Simulation summary

Pd3CuAg2 (P-3m1) by HISS -> volume 15.5 Å³ per atom
NaPuBr6 (R-3) by r2SCAN+U -> volume 33.9 Å³ per atom
Sn2P2Se6 (P2_1/c) by r2SCANh -> volume 27.1 Å³ per atom [experiment: volume 25.25 Å³/atom (diffraction)]
C8H24InPSi2 (P-1) by r2SCAN+rVV10 -> volume 9.8 Å³ per atom
Ba6Al4(B6O13)(B6O14)(BO3)2 (P-1) by MS2 -> volume 12.5 Å³ per atom [experiment: volume 12.44 Å³/atom (290 K, diffraction)]
ZnCr2TiO6 (R3) by r2SCAN+U -> volume 10.0 Å³ per atom
CaCoHf2N4 (Cmcm) by r2SCAN -> volume 12.2 Å³ per atom
Zr3SnO8 (P1) by HSE06 -> volume 11.8 Å³ per atom
ZrMoC2 (R3m) by BLYP -> volume 12.2 Å³ per atom
spinel Sn2SiN4 by r2SCAN+rVV10 -> volume 11.3 Å³ per atom
Cs2AgBiCl6 double perovskite (Fm-3m) by MS-B86bl -> volume 33.9 Å³ per atom [experiment: volume 31.43 Å³/atom (293 K, diffraction)]
MgSn2S2Se (Immm) by PET-OMat-S (machine-learned potential) -> volume 23.7 Å³ per atom
La2CuTe4 (P2_1) by r2SCAN+rVV10 -> volume 30.5 Å³ per atom
D1a WNi4 by r2SCAN -> volume 11.3 Å³ per atom [experiment: volume 11.67 Å³/atom (diffraction)]
YScCTe (P-3m1) by PET-MAD-S 1.6 (machine-learned potential) -> volume 20.2 Å³ per atom
La4Cu3MoO12 (P2_1/m) by r2SCAN -> volume 14.9 Å³ per atom [experiment: La4Cu3MoO12 (Pm): volume 14.90 Å³/atom (153 K, diffraction)]